Calculated properties

With MACE-MPA-0 (machine-learned potential), we obtain for GaSnSb (gallium tin antimonide) (space group P3̄m1, trigonal) (-1.5% uniaxial strain along [1-100]) a strain energy of 0.973 meV/atom and a stress along the uniaxial loading direction (positive for tension) of -0.643 GPa.
With r2SCAN shifted to the HSE06 gap, we obtain for Ca₃AlN₃ (calcium aluminum nitride) (space group P2₁/c, monoclinic) a direct absorption edge (α = 1 μm⁻¹) of 3.86 eV, a calculated onset–gap separation (E_onset − E_gap) of 0.22 eV, a direct absorption edge (α = 10 μm⁻¹) of 3.97 eV, an absorption coefficient at 589 nm from direct transitions of 0.00 per μm and an ideal solar cell efficiency η (thickness L = 0.5 μm, direct absorption) of 0.2 %.
With HSE12, we obtain for PdNi₂InSb (palladium nickel indium antimonide) (space group P3m1, trigonal) a wavenumber of the lowest-lying optical phonon at the Brillouin zone centre (negative if imaginary) of 91.36 1/cm.
With r2SCAN+rVV10, we obtain for CsGdTe4 (space group P4/nbm) a phonon free energy at 50 K of 15 meV/atom, a phonon free energy at 100 K of 6 meV/atom, a phonon free energy at 200 K of -28 meV/atom, a phonon free energy at 298 K of -73 meV/atom, a phonon free energy at 600 K of -257 meV/atom and a phonon free energy at 1000 K of -560 meV/atom.
With GGA-PBEsol, we obtain for AsSb (space group C2/m, monoclinic) a calculated bandgap energy of 0.0 eV. As measured, AsSb (R3m) has a band gap of 0 eV (metallic, no gap).
With r²SCAN, we obtain for TlGa₅(OH)₆F₁₂ (space group P1̄, triclinic) an E_f of -2.1 eV per atom.
With r2SCAN+rVV10 and r2SCAN, we obtain for Sr2InSbS5 (space group Cmc21) an average electronic contribution to the dielectric constant of 6.73.
With r2SCAN+U, we obtain for WO₃ (tungstic oxide) (space group R3, rhombohedral) a static dielectric constant ε0 of 40. As measured, WO3 (P21/c) has a static permittivity of 300.
With r2SCAN+rVV10, we obtain for Ba₃BeO₄ (barium beryllium oxide) (space group R3̄c, rhombohedral) a shear elastic modulus of 34 GPa and a Young modulus of 88 GPa.
With r²SCAN, we obtain for Lu₅Ta₂N₅ (lutetium tantalum nitride) (space group I4/mmm, tetragonal) a B0 of 184 GPa.
With r²SCAN, we obtain for YCoGe2 (space group Cmcm) a mean imaginary part of the interband dielectric function from 800 to 2500 nm of 22.
Calculations on ordered Cs₁.₅Rb₀.₅Se (space group P4̄m2, tetragonal) with HSE yield a calculated bandgap energy of 2.6 eV.
With r²SCAN, we obtain for Np₂TcIr₃P₄ (neptunium technetium iridium phosphide) (space group P4̄m2, tetragonal) a density of states at the Fermi level with spin-orbit coupling of 0.42 per eV per atom.
With HSE, we obtain for Mg₂CdN₂ (magnesium cadmium nitride) (space group I4/mmm, tetragonal) (remark: doubtful) a calculated minimum direct band gap of 0.580 eV.
Calculations on Bi₂MnSnO₆ (bismuth manganese tin oxide) (space group R3, rhombohedral) with r2SCAN+U shifted to the HSE06 gap yield an ordinary refractive index at 589 nm of 2.37 and a real part of the refractive index for E ∥ c at 589 nm of 2.31.
Calculations on gadolinium scandate (110) [Pnma]/barium metasilicate (001) [P2₁2₁2₁] with r2SCAN+rVV10 yield a work per unit area to separate the interface into two free surfaces of 1.21 J m-2, a minimum distance across the interface d_min of 2.22 Å and an interfacial dipole of 0.931 eV.
With SevenNet-0+D3(BJ) (machine-learned potential), we obtain for KRb3Sr4Bi4 (space group I4mm) (+2.4% biaxial strain in the (001) plane) (remark: doubtful: it relaxed to a cell whose proportions differ from the given one's by over 8%) a wavenumber of the lowest-lying optical phonon at the Brillouin zone centre (negative if imaginary) of 14.78 1/cm.
Calculations on Ba₂IrPdGe (barium iridium palladium germanide) (space group P4/nmm, tetragonal) with r²SCAN yield a B0 of 44 GPa.
Calculations on CsCoF₆ (cesium cobalt fluoride) (space group C2/m, monoclinic) with r2SCAN+U yield an atomic volume of 17 A^3/atom.
With r2SCAN+rVV10 with HSE06 band edges, we obtain for tin monosulfide (100) [Pnma] on an aluminum arsenide (110) [F4̄3m] substrate an Ev(SnS) - Ev(AlAs) of 0.0202 eV and an Ec(SnS) - Ec(AlAs) of -0.731 eV.
With GGA-PBEsol, we obtain for CsZnScS₃ (cesium zinc scandium sulfide) (space group Cmcm, orthorhombic) an E_f of -1.5 eV per atom.
With PET-OMat-S (machine-learned potential), we obtain for a neutral Nb-on-Zr antisite in ZrNbGe2Sb2 (space group P4mm) (24-atom cell, from the pure elements) an E_form of 0.9 eV.
With HSE, we obtain for K2Ag2ThS4 (space group C2/m) (+0.8% uniaxial strain along [100]) a wavenumber of the lowest-lying optical phonon at the Brillouin zone centre (negative if imaginary) of 57.10 1/cm.
With r²SCAN, we obtain for LaPd2P2 (space group I4/mmm) a DOS at EF of 0.29 per eV per atom.
Calculations on intermetallic Sc₃Ir₂Ga₄ (space group C2/m, monoclinic) with r²SCAN yield a B0 of 125 GPa.
Calculations on Cu2CdMnIn2O6 (space group Pm) with r2SCAN+U yield a B0 of 127 GPa.
With r2SCAN+rVV10, we obtain for C12H12ClNO3 (space group P-1) a hole effective mass at 7° from the c* axis of 1.5 m₀ and a hole effective mass at 4° from the b axis of 7.8 m₀.
Calculations on Ti4Nb2In3C3 (space group C2/c) with r²SCAN yield a Ti–C nearest-neighbor distance of 2.12 Å, a Nb–C nearest-neighbor distance of 2.14 Å and a Ti–In nearest-neighbor distance of 3.02 Å.
With r²SCAN, we obtain for intermetallic CrCoRh₄Ga₂ (space group P4/mmm, tetragonal) an elastic tensor component C11 of 364 GPa, an elastic tensor component C12 of 106 GPa, an elastic tensor component C13 of 176 GPa, an elastic tensor component C33 of 294 GPa, an elastic tensor component C44 of 129 GPa and an elastic tensor component C66 of 67.5 GPa.
Calculations on intermetallic MoRu₂Ag (space group P4/mmm, tetragonal) with optB88-vdW (remark: doubtful: it includes the strain energy of another functional's geometry) yield an E_f of 0.3 eV per atom.
Calculations on Rb₂VI₄Br₂ (space group C2/m, monoclinic) with r2SCAN+U+rVV10 yield a μ_0M_s of 0.036 T.
Calculations on Nb vacancy in NbSe2Cl2 (space group P-1) with r2SCAN+rVV10 with HSE06 band edges (remark: further charges may be stable) yield an unpaired electron count at charge -1 of 0.00 and an unpaired electron count at charge -2 of 1.